First-principles data

When Ni6Be2H3 in P4/mmm is calculated with r²SCAN, the density is 7.51 g/cm³, the decomposition energy (negative if stable) is 8 meV atom⁻¹, the E_coh per atom is 4.03 eV/atom and the electronic density of states at the Fermi level N(EF) is 0.40 per eV per atom.

We ran GGA-PBEsol on CsCl-type CuSc and found that its density is 5.485 g/cm³, its mean NN distance is 2.774 Å, its unit-cell parameter a is 3.203 Å and its mean distance between the scandium site and the 8 closest atoms is 2.774 Å. Experiment gives it a = 3.257 Å (experimental lattice constant quoted from earlier work).

When CaY2ThTe6 in Pmc21, #26 is calculated with r²SCAN+rVV10, the density is 6.45 g/cm³, the decomposition energy (negative if stable) is 32 meV atom⁻¹ and the E_coh per atom is 4.85 eV/atom.

When ZnThTeO6 in P312, #149 is calculated with r²SCAN+rVV10, the density is 7.36 g/cm³, the decomposition energy (negative if stable) is -8 meV atom⁻¹ and the E_coh per atom is 5.38 eV/atom.

When RbPbBr3 (rubidium tribromoplumbate) in Cmcm, #63 is calculated with r²SCAN+rVV10, the density is 5.00 g/cm³, the decomposition energy (negative if stable) is 8 meV atom⁻¹ and the E_coh per atom is 3.13 eV/atom.

We ran GGA-PBE on Ce4BiN2Te in P4mm, #99 and found that its density is 7.62 g/cm³, its decomposition energy (negative if stable) is 40 meV atom⁻¹, its E_coh per atom is 5.37 eV/atom and its electronic density of states at the Fermi level N(EF) is 3.07 per eV per atom.

When PdHg in Cmcm is calculated with r²SCAN, the density is 14.04 g/cm³, the decomposition energy (negative if stable) is 51 meV atom⁻¹, the E_coh per atom is 2.46 eV/atom and the electronic density of states at the Fermi level N(EF) is 0.30 per eV per atom. In the lab, PdHg (potarite, P4/mmm) shows a density of 14.88 g/cm³ (measured on natural mineral).

We ran r²SCAN on Mn2RhPt2 in I4/mmm, #139 and found that its density is 13.91 g/cm³, its decomposition energy (negative if stable) is 108 meV atom⁻¹, its E_coh per atom is 5.15 eV/atom and its electronic density of states at the Fermi level N(EF) is 0.71 per eV per atom.

We ran r²SCAN+D4 on Ge2Te in R3m and found that its density is 5.73 g/cm³ and its electronic density of states at the Fermi level N(EF) is 0.09 per eV per atom.

When PbAl2O4 (lead aluminate) in Ama2, #40 is calculated with GGA-PBE, the density is 5.22 g/cm³ and the E_coh per atom is 5.65 eV/atom. As measured, PbAl2O4 (P21) has a density of 5640 kg/m³.

When ThMgSi in I4/mmm is calculated with r²SCAN, the density is 6.71 g/cm³, the E_coh per atom is 4.65 eV/atom and the electronic density of states at the Fermi level N(EF) is 0.33 per eV per atom.

When La3Co2Ta2O12 in P1, #1 is calculated with GGA-PBE, the density is 7.18 g/cm³, the decomposition energy (negative if stable) is 129 meV atom⁻¹, the E_coh per atom is 6.64 eV/atom and the electronic density of states at the Fermi level N(EF) is 0.40 per eV per atom.

We ran r²SCAN on WSeBr4 in Cc and found that its density is 4.76 g/cm³, its decomposition energy (negative if stable) is -3 meV atom⁻¹ and its E_coh per atom is 3.18 eV/atom.

When AgCSO3F3 (silver(I) triflate) in R-3, #148 is calculated with r²SCAN+D4, the density is 3.35 g/cm³ and the decomposition energy (negative if stable) is 128 meV atom⁻¹.

When SmMgTl in P-62m, #189 is calculated with r²SCAN, the density is 7.98 g/cm³, the decomposition energy (negative if stable) is -131 meV atom⁻¹ and the electronic density of states at the Fermi level N(EF) is 0.10 per eV per atom.

We ran r²SCAN on Cs2Cu3CdSe4 in P42/mcm and found that its density is 5.71 g/cm³, its decomposition energy (negative if stable) is 36 meV atom⁻¹, its E_coh per atom is 3.14 eV/atom and its electronic density of states at the Fermi level N(EF) is 0.51 per eV per atom.

When Sr3LaSbTe3 in P4/mmm, #123 is calculated with r²SCAN+rVV10, the density is 5.17 g/cm³, the decomposition energy (negative if stable) is 25 meV atom⁻¹ and the E_coh per atom is 4.43 eV/atom.

We ran r²SCAN+rVV10 on NaSrPo3 in Cmcm and found that its density is 7.02 g/cm³, its decomposition energy (negative if stable) is 91 meV atom⁻¹, its E_coh per atom is 3.00 eV/atom and its electronic density of states at the Fermi level N(EF) is 0.15 per eV per atom.

When Fe2O3 (diiron trioxide) in Pbcn, #60 is calculated with GGA-PBE, the density is 3.34 g/cm³, the decomposition energy (negative if stable) is -28 meV atom⁻¹ and the E_coh per atom is 5.12 eV/atom. In experiments on Fe2O3 (R-3c), the cohesive energy is 2402 kJ/mol, or 4.979 eV per atom (atomisation enthalpy at 298 K, from tabulated formation and atomisation enthalpies, thermochemical cycle). In experiments on Fe2O3 (hematite, R-3c), the density is 5.1 g/cm³ (natural mineral).

When KMgIr4ZnP2 in P4/mmm, #123 is calculated with r²SCAN, the density is 10.06 g/cm³, the E_coh per atom is 4.87 eV/atom and the electronic density of states at the Fermi level N(EF) is 0.38 per eV per atom.

We ran vdW-DF3-opt2 on ScTeCl in Pmmn and found that its density is 4.09 g/cm³ and its decomposition energy (negative if stable) is 42 meV atom⁻¹.

When TlI in P63/mmc is calculated with r²SCAN, the density is 6.29 g/cm³, the decomposition energy (negative if stable) is 26 meV atom⁻¹ and the E_coh per atom is 2.40 eV/atom. In experiments on TlI (Cmcm), the cohesive energy is 2.1 eV per atom. In experiments on TlI (yellow rhombic, Cmcm), the density is 7.1 g/cm³.

We ran r²SCAN on LiBeN in P21/c, #14 and found that its density is 2.10 g/cm³, its decomposition energy (negative if stable) is 46 meV atom⁻¹ and its E_coh per atom is 4.34 eV/atom.

We ran r²SCAN on CaC2 in Cmcm and found that its density is 2.76 g/cm³, its E_coh per atom is 5.85 eV/atom and its electronic density of states at the Fermi level N(EF) is 0.19 per eV per atom. Experimentally, CaC2 (C11 tetragonal, I4/mmm) has a density of 2.22 g/cm³.

We ran r²SCAN+rVV10 on LiTe in P42/mnm (no spin) and found that its density is 3.77 g/cm³ and its E_coh per atom is 2.86 eV/atom.

We ran r²SCAN on RbRu2GeAs in I4mm, #107 and found that its density is 6.24 g/cm³, its E_coh per atom is 4.29 eV/atom and its electronic density of states at the Fermi level N(EF) is 0.59 per eV per atom.

When MnBr2 (manganous bromide) in P-3m1, #164 is calculated with r²SCAN+U, the density is 4.17 g/cm³ and the decomposition energy (negative if stable) is -247 meV atom⁻¹. In the lab, it shows a density of 4.385 g/cm³ (CdI2 type, 298 K, pycnometry in toluene).

We ran r²SCAN on Ba2Au in R-3m, #166 and found that its density is 5.19 g/cm³, its decomposition energy (negative if stable) is 7 meV atom⁻¹, its E_coh per atom is 3.05 eV/atom and its electronic density of states at the Fermi level N(EF) is 1.00 per eV per atom.

When U3TiSb5 in P63/mcm is calculated with r²SCAN+rVV10, the density is 10.04 g/cm³, the E_coh per atom is 4.78 eV/atom and the electronic density of states at the Fermi level N(EF) is 0.66 per eV per atom.

When Mn2Ir in I41/amd, #141 is calculated with r²SCAN, the density is 12.14 g/cm³, the decomposition energy (negative if stable) is 7 meV atom⁻¹, the E_coh per atom is 4.94 eV/atom and the electronic density of states at the Fermi level N(EF) is 0.57 per eV per atom.

We ran r²SCAN on Cs2NaFeF6 in Fm-3m and found that its density is 4.60 g/cm³, its decomposition energy (negative if stable) is -34 meV atom⁻¹ and its E_coh per atom is 4.18 eV/atom.

When Nb2V2O7F5 in P1, #1 is calculated with PBE+U, the density is 3.47 g/cm³.